Crystal; Symmetry; System; Functional; Remark; Highest Γ-point phonon frequency [cm^-1]; experiment
SrHgAs₂O₇; #2; -; r²SCAN; without LO-TO splitting; 898; -
AsP₃; #8; -; r2SCAN+rVV10; without LO-TO splitting; 499; -
ordered Hf₀.₅Zr₁.₅Ag; #99; -; PBEsol; without LO-TO splitting; 202; -
YLuV₂O₈; #119; -; HSE06; without LO-TO splitting; 943; -
L12 FeCu₃; -; -; WC; "not the ground state; without LO-TO splitting"; 280; -
NbTi₂AlB; #123; at the lattice parameters of HfTi₂AlB; r²SCAN; without LO-TO splitting; 697; -
AlB2N3; P-4m2; at 3 GPa; PBEsol; without LO-TO splitting; 1161; -
ordered Cd₀.₇₅Mg₀.₂₅Se₀.₅Te₀.₅; #156; -; PBEsol; without LO-TO splitting; 270; -
Cu₂ZnHfS₄; #121; -; r²SCAN; without LO-TO splitting; 373; -
KMgCuSe₂; #13; under 2 GPa; r²SCAN; without LO-TO splitting; 367; -
In3GaSb4; P-43m; -; r2SCAN+rVV10; without LO-TO splitting; 198; -
HfTiNi; #62; -; PBEsol; without LO-TO splitting; 275; -
LaY₃N₄; #13; -; r²SCAN; "has imaginary modes; without LO-TO splitting"; 553; -
Au2NiGa; P4/mmm; -; PBEsol; without LO-TO splitting; 201; -
BaSr₂Tl₃Sn₃H₃; #146; -; PBEsol; without LO-TO splitting; 936; -
BaMnS₂; #129; -; r2SCAN+rVV10; "has imaginary modes; without LO-TO splitting"; 347; -
α-MoO3; Pnma; -; rev-vdW-DF2; without LO-TO splitting; 1017; highest zone-centre phonon = 992 cm⁻¹ (alpha, orthorhombic layered, 300 K, micro-Raman)
M-YTaO4; C2/c; -; r²SCAN; without LO-TO splitting; 820; highest zone-centre phonon = 825 cm⁻¹ (powder, Raman at room temperature)
NbVTi2O8; C222; -; MACE-MPA-0 (machine-learned potential); without LO-TO splitting; 769; -
MnV₅O₁₂; #13; -; r2SCAN+U; without LO-TO splitting; 828; -
YScAl₂N₄; #12; under biaxial strain of +2.4% in the (010) plane, other dimensions fixed; r²SCAN; without LO-TO splitting; 662; -
Ti₂W₂CoAl₇; #44; -; EAM (force field); without LO-TO splitting; 298; -
Ge4O2SBr2; C2/m; -; MACE-MPA-0 (machine-learned potential); without LO-TO splitting; 482; -
LaIr₂Zn₂; #139; -; N12; without LO-TO splitting; 200; -
RhPd₂Sn; #123; at the lattice parameters of RhNi₂Sn; PBEsol; without LO-TO splitting; 303; -
BeZn₅S₅Se; #156; -; PBEsol; without LO-TO splitting; 583; -
Pb3Sn2HgTe6; C2/m; -; PBEsol; without LO-TO splitting; 112; -
K2Ca(SO4)2·H2O; P21/m; -; r²SCAN; without LO-TO splitting; 3467; -
Mn₂Fe₂Ni₃; #160; -; MEAM (force field); without LO-TO splitting; 276; -
Pd₅Au₂Cu; #139; -; SevenNet-0 (machine-learned potential); without LO-TO splitting; 183; -
Ca₂Bi; #139; -; r2SCAN+rVV10; without LO-TO splitting; 222; -
LaAgAuGa₂; #129; -; HSEsol; without LO-TO splitting; 214; -